Calculations on Mg on La's site in La2Zr2O7 (space group C2/m) with r2SCAN with HSE06 band edges yield a no-phonon line energy for electron trapping by the defect in charge state 0 of 4.38 eV, a relaxation energy for electron capture in charge state 0 of 1.36 eV, an avg. phonon energy (e⁻ capture at q = 0) of 53 meV, a S (Huang–Rhys, lower bound) for e⁻ capture at q = 0 of 25.7, a configuration-coordinate crossing-point barrier for electron capture by the 0 charge state of 1.69 eV and an emission peak energy for radiative electron capture in charge state 0 of 3.03 eV.

With r2SCAN with HSE06 band edges, we obtain for As on Cu's site in KCu4AsS4 (space group P21) (site 2a at 0.42 0.12 0.87, in the growth that favours it most) a defect formation energy at the valence band maximum (q = 0) of 2.09 eV, a defect formation energy at the valence band maximum (q = -1) of 3.49 eV and a defect formation energy at the valence band maximum (q = -2) of 5.03 eV.

With hybrid DFT (HSE06), we obtain for Ag2 Ba2 F2 Se1 Te1 (space group P4mm, tetragonal) a heat of formation of -2.2 eV/atom.

Calculations on Al3 Cu1 Gd2 Si2 Y1 (space group Amm2, orthorhombic) with DFT (r2SCAN) yield an electron occupation of the 5d subshell per gadolinium atom of 2.4, a mean energy of the filled gadolinium 5d states measured from the Fermi level of -2.58 eV, an electron occupation of the 4f subshell per gadolinium atom of 7.0, a mean energy of the filled gadolinium 4f states measured from the Fermi level of -5.14 eV, an electron occupation of the 4d subshell per yttrium atom of 2.2 and a mean energy of the filled yttrium 4d states measured from the Fermi level of -2.53 eV.

With r2SCAN+rVV10, we obtain for RbCaVS4 (space group P21/m) an electron effective mass me* along the b direction of 0.93 mₑ, an electron effective mass at 10° from the a axis of 2.5 mₑ and an effective electron mass at 10° to the ab-plane normal of 5.7 mₑ.

With r2SCAN+rVV10, we obtain for Ba1 Bi1 Mg2 Sb1 (space group P3m1, trigonal) a centroid of the Ba-projected phonon DOS of 81 1/cm, a centroid of the Mg-projected phonon DOS of 205 1/cm, a centroid of the Bi-projected phonon DOS of 75 1/cm and a centroid of the Sb-projected phonon DOS of 101 1/cm.

With DFT (r2SCAN), we obtain for L10 FePd (space group P4/mmm) a net magnetic moment μ of 1.7 μB/atom. As measured, Fe0.5Pd0.5 (alloy, Fm-3m) has a saturation moment per atom of 1.604 μB.

Calculations on Ce1 F6 Hg1 (space group Fm-3m, cubic) with hybrid DFT (HSE06) yield a calculated bandgap of 4.2 eV.

With DFT (r2SCAN), we obtain for Ga1 Hf1 Rh1 Sc1 (space group P4mm, tetragonal) an unscreened free-carrier plasma energy ħω_p of 4.26 eV, a minimum unscreened plasma energy over polarizations of 4.17 eV, a lowest plasmon energy of 14.86 eV, an αs (opaque sample) of 44 %, a visible light transmittance of a 10 nm film of 25 % and a spectral extent of optical hyperbolicity of 0.00 eV.

With r2SCAN + SOC, we obtain for VMn2Ir (space group Fm-3m) a mL(V) with spins along the a direction of -0.003 μ_B, a mL(Mn) with spins along the a direction of 0.046 μ_B and a mL(Ir) with spins along the a direction of -0.051 μ_B.

With DFT (r2SCAN), we obtain for Hf1 Mn3 V2 (space group P4/mmm, tetragonal) a Fermi-level density of states g(EF) in the presence of SOC of 0.58 per eV per atom and a cohesive energy including spin-orbit coupling of 4.32 eV/atom.

With r2SCAN+rVV10, we obtain for N5 Y6 (space group C2/m, monoclinic) a modulus of rigidity of 104 GPa and a tensile modulus of 251 GPa.